Calculations on Ca$_3$Mn$_2$Ge$_3$O$_{12}$ (calcium manganese germanium garnet) in I4$_1$/a, No. 88 (for T = 600 K) with r²SCAN+U yield a frequency below which heat is carried (50%) of 53 cm-1 and a frequency below which heat is carried (90%) of 200 cm-1.
Calculations on Zr$_3$Pd$_2$PtGa$_3$ in P$\bar{6}$, No. 174 with DFT (r2SCAN) yield a resistivity times mean free path along worst axis of 74.3 ×10⁻¹⁶ Ω m².
With r²SCAN+U, we obtain for FeAlTeO$_6$ in P$\bar{3}$1c, No. 163 a shear modulus of 108 GPa, a Young's modulus of 274 GPa, a Poisson ratio of 0.26, a density of 5.52 g/cm³, a hydrostatic bulk modulus of 188 GPa and a universal anisotropy index of 0.10.
Calculations on Ni$_2$TiSn in P6$_3$/mmc, No. 194 with DFT (r2SCAN) yield a reflectance (450 nm) of 55 %, a reflectance (550 nm) of 55 %, a reflectance (633 nm) of 56 % and a reflectance (650 nm) of 56 %.
Calculations on V$_2$MoC$_3$ in P6$_3$/mmc, No. 194 with DFT (r2SCAN) yield a shear modulus of 246 GPa and a Young's modulus of 593 GPa.
With r²SCAN+rVV10, we obtain for NbOCl3 in P42/mnm a mean Bader charge (Nb) of 2.62 e, a mean Bader charge (O) of -1.10 e and a mean Bader charge (Cl) of -0.51 e.
With DFT (r2SCAN), we obtain for Li$_6$NBrCl$_2$ in C2/m, No. 12 an energy above hull of 29 meV/atom, a cohesive energy of 3.16 eV/atom and a density of 2.01 g/cm³.
Calculations on SrCaNi$_8$Sn$_4$ in I422, No. 97 with DFT (r2SCAN) yield a field gradient Vzz (Sr) of 10.9 ×10²¹ V/m², a field gradient's asymmetry (Sr) of 0.00, a quadrupole coupling size (Sr) of 80.3 MHz, a highest NQR line (Sr) of 13.4 MHz, a field gradient Vzz (Ca) of 4.93 ×10²¹ V/m² and a field gradient's asymmetry (Ca) of 0.00.
With DFT (r2SCAN), we obtain for BaRhIrB2 in I-4m2 (remark: metallic, and in good metals electrons carry most of the heat) an electronic thermal conductivity by Wiedemann Franz at 300 K of 22 W/(m K), a bulk over shear modulus of 1.72, a longitudinal sound speed of 4.64 km/s, a transverse sound speed of 2.66 km/s, a mean sound speed of 2.95 km/s, a Debye temperature of 337 K and a minimum lattice thermal conductivity of 0.82 W/(m K).
With DFT (PBEsol), we obtain for Pu$_2$Au$_2$In in P4/mbm, No. 127 (remark: not the ground state) a volume of 23.5 Å³/atom.
With r²SCAN+rVV10, we obtain for BiAsO$_3$ in P2$_1$/c, No. 14 a field gradient Vzz (Bi) of -44.6 ×10²¹ V/m², a field gradient's asymmetry (Bi) of 0.33, a quadrupole coupling size (Bi) of 455 MHz, a highest NQR line (Bi) of 75.2 MHz, a field gradient Vzz (As) of -26.9 ×10²¹ V/m² and a field gradient's asymmetry (As) of 0.12.
With r²SCAN+rVV10, we obtain for Rb$_2$Sb$_4$S$_7$ in P2$_1$/c, No. 14 a volume of 28.1 Å³/atom. As measured, it has a volume of 28.39 Å³/atom (diffraction).
Calculations on Sc$_3$Nb$_3$Rh$_4$In$_6$ in Amm2, No. 38 with vdW-DF-C09 yield a calculated band gap of 0.00 eV.
With vdW-DF3-opt2, we obtain for CsErZnTe$_3$ in Cmcm, No. 63 an energy of formation of -1.09 eV/atom.
With DFT (r2SCAN), we obtain for ZnIn$_2$SiAs$_4$ in I$\bar{4}$2m, No. 121 an energy of formation of -0.31 eV/atom.
Calculations on P$_2$Br$_4$ (diphosphorus tetrabromide) in P$\bar{1}$, No. 2 with r²SCAN+rVV10 yield an energy above hull of 17 meV/atom, a cohesive energy of 2.50 eV/atom and a density of 3.46 g/cm³.
Calculations on FeCo$_7$ in Immm, No. 71 with DFT (r2SCAN) yield a site moments (Fe) of 2.99 μB.
Calculations on F on O's site in CaY2O4 in Cmcm (site 4c at 0 0.47 0.25) with r²SCAN with HSE06 band edges (remark: further charges may be stable) yield a transition level above valence band (+1/0) of 4.70 eV and a transition level below conduction band (+1/0) of 0.02 eV.
With r²SCAN+rVV10, we obtain for SrIrCoB$_2$ in I$\bar{4}$m2, No. 119 a volume of 14.9 Å³/atom.
With r²SCAN+rVV10 shifted to the HSE06 gap, we obtain for C$_{14}$H$_{12}$N$_2$O$_5$S in P2$_1$, No. 4 a refractive index at long wavelengths of 1.81, an electronic permittivity of 3.29, a refractive index at 589 nm of 1.87, a birefringence at long wavelengths of 0.180, a birefringence at 589 nm of 0.186 and a Abbe number of 17.
Calculations on C$_{10}$H$_8$Br$_2$N$_2$Pb in C2/c, No. 15 with r²SCAN+rVV10 shifted to the HSE06 gap yield a refractive index at 589 nm (at 37° from c) of 1.82, a refractive index at 589 nm (along b) of 1.98 and a refractive index at 589 nm (at 50° from a) of 2.20.
With DFT (r2SCAN), we obtain for Sr$_8$In$_2$Sn in Immm, No. 71 a calculated band gap with spin-orbit coupling of 0.00 eV.
Calculations on Ca$_2$Ir$_3$Sn in R$\bar{3}$m, No. 166 with DFT (r2SCAN) yield a nearest neighbours (Ir–Sn) of 2.68 Å and a nearest neighbours (Ca–Ir) of 3.15 Å.
With DFT (PBEsol), we obtain for Sc$_4$ZrAg in P4/mmm, No. 123 a bulk modulus of 68 GPa.
Calculations on Ba$_3$Al$_2$S$_6$ in C2/c, No. 15 with r²SCAN+rVV10 and r²SCAN yield an electron Frohlich coupling of 3.72, an electron polaron binding of 109 meV, an electron polaron mass of 3.8 m_e, a hole Frohlich coupling of 3.71, a hole polaron binding of 109 meV and a mean longitudinal polar phonon of 28 meV.
Calculations on Sr$_2$MgGeN in P4/mmm, No. 123 with DFT (r2SCAN) yield a states at the Fermi level of 0.31 per eV per atom.
Calculations on CsUSe$_3$ in Pm$\bar{3}$m, No. 221 with r²SCAN+rVV10 yield an electrons per atom (filled shells, Cs 5p) of 6.0, a band centre from the valence band top (filled shells, Cs 5p) of -7.82 eV, an electrons per atom (filled shells, U 6d) of 2.7, an electrons per atom (filled shells, U 5f) of 2.9, a band centre from the valence band top (filled shells, U 5f) of -1.23 eV and an electrons per atom (filled shells, Se 4p) of 4.4.
With hybrid DFT (HSE06), we obtain for the complex formed by a missing silicon atom and boron at the carbon position in 4H-carborundum in P6$_3$mc, No. 186 (remark: B_C–v_Si(0) can rearrange into a lower defect; B_C–v_Si can rearrange into a lower defect; v_Si can rearrange into a lower defect) a binding energy (positive if they attract) (between neutral defects) of 1.91 eV.
Calculations on YBiS$_3$ in P2$_1$/m, No. 11 with r²SCAN+rVV10 yield a bulk over shear modulus of 1.87, a longitudinal sound speed of 3.46 km/s, a transverse sound speed of 1.93 km/s, a mean sound speed of 2.15 km/s, a Debye temperature of 217 K and a minimum lattice thermal conductivity of 0.47 W/(m K).
Calculations on Ru2Si on Si(110), with segregated Sn with DFT (r2SCAN) yield an interface energy of -0.15 J/m².
With DFT (PBEsol), we obtain for Rb$_4$ClBr$_3$ in Pm$\bar{3}$m, No. 221 ([110] axis strained uniaxially by +1.2%) a lowest optical phonon at the zone centre (negative if imaginary) of 31.61 cm⁻¹.
With DFT (r2SCAN), we obtain for CaFeZnP in P4/nmm, No. 129 a bulk modulus of 56 GPa.